Within r2SCAN+D3(BJ), HfTiVSe<sub>6</sub> in Cm (+1.5% uniaxial strain along [010]) is found to have a theoretical VBM–CBM gap of 0.00 eV.

TlSe-type thallium indium sulfide was studied in HSE06 hybrid DFT, where its theoretical VBM–CBM gap equals 1.53 eV. Experiment gives TlInS2 (monoclinic layered, C2/c) a band gap of 2.23 eV (300 K, optical measurements).

Within GGA-PBEsol, Li<sub>5</sub>MnPt<sub>6</sub> in Immm (spins alternating (110) planes) is found to have a theoretical VBM–CBM gap of 0.00 eV.

Within HSE06 hybrid DFT, Sr<sub>6</sub>Zn<sub>3</sub>Ga<sub>2</sub>Ge<sub>2</sub>Se<sub>16</sub> in I2<sub>1</sub>3 is found to have a theoretical VBM–CBM gap of 2.60 eV.

Within r2SCAN+rVV10, ScZn<sub>3</sub> in P6<sub>3</sub>/mmc is found to have a theoretical VBM–CBM gap of 0.00 eV.

Within HSE06 hybrid DFT, a random mixed crystal of Cu2HgSnTe2.5S1.5 in I-42m, #121 is found to have a theoretical VBM–CBM gap of 0.43 eV.

Within HSE06 hybrid DFT, TeSe<sub>2</sub>O<sub>6</sub> in R3 is found to have a theoretical VBM–CBM gap of 2.27 eV.

Within GGA-PBEsol, KNaN<sub>2</sub>Cl in C2/m is found to have a theoretical VBM–CBM gap of 0.00 eV.

Cm<sub>3</sub>PS<sub>2</sub> in Immm was studied in HSE06 hybrid DFT, where its theoretical VBM–CBM gap equals 0.00 eV.

Sr3Sb2O8 in R-3m (-2% biaxial strain in the (0001) plane) was studied in TM, where its theoretical VBM–CBM gap equals 2.90 eV.

Within HSE06 hybrid DFT, Sr<sub>5</sub>P<sub>3</sub>F in P6<sub>3</sub>/mcm is found to have a theoretical VBM–CBM gap of 1.51 eV.

Within HSE06 hybrid DFT, LiOH·H2O in C2/m is found to have a theoretical VBM–CBM gap of 6.62 eV.

Within HSE06+D3, titanium(II) bromide in R3m is found to have a theoretical VBM–CBM gap of 1.07 eV.

PbBi<sub>2</sub>Se<sub>2</sub>S<sub>2</sub> in R-3m was studied in HSE06 hybrid DFT, where its theoretical VBM–CBM gap equals 0.87 eV.

Within HSE06 hybrid DFT, MgZnO<sub>2</sub> in Pmn2<sub>1</sub> is found to have a theoretical VBM–CBM gap of 3.51 eV. In the lab, MgZnO2 (alloy, P63mc) shows a band gap of 4.5 eV (film).

orthorhombic KRb3Br3ClF4 in Amm2 was studied in r2SCAN meta-GGA, where its theoretical VBM–CBM gap equals 2.68 eV.

Zr<sub>2</sub>Al<sub>3</sub> in Fdd2 was studied in AM05, where its theoretical VBM–CBM gap equals 0.00 eV.

Within r2SCAN meta-GGA, CuAlSeS in I2<sub>1</sub>2<sub>1</sub>2<sub>1</sub> is found to have a theoretical VBM–CBM gap of 1.82 eV.

Within AM05, scheelite-type hafnium germanate (-1.2% biaxial strain in the (001) plane) is found to have a theoretical VBM–CBM gap of 4.09 eV.

Fr5NbO4F2 in Amm2 was studied in HSE06 hybrid DFT, where its theoretical VBM–CBM gap equals 4.53 eV.

Within r2SCAN meta-GGA, CsY(CO<sub>3</sub>)<sub>2</sub> in C2/c is found to have a theoretical VBM–CBM gap of 4.86 eV.

Cu3MgV4O14 in P1 was studied in HSE06 hybrid DFT, where its theoretical VBM–CBM gap equals 3.48 eV.

Cs<sub>2</sub>TmLuS<sub>4</sub> in P-3m1 was studied in r2SCAN+rVV10 (remark: 4f levels left out), where its theoretical VBM–CBM gap equals 2.43 eV.

Within HSE06 hybrid DFT, the (010) surface of V5Si in Cmmm (6.1 Å film) is found to have a theoretical VBM–CBM gap of 0.00 eV.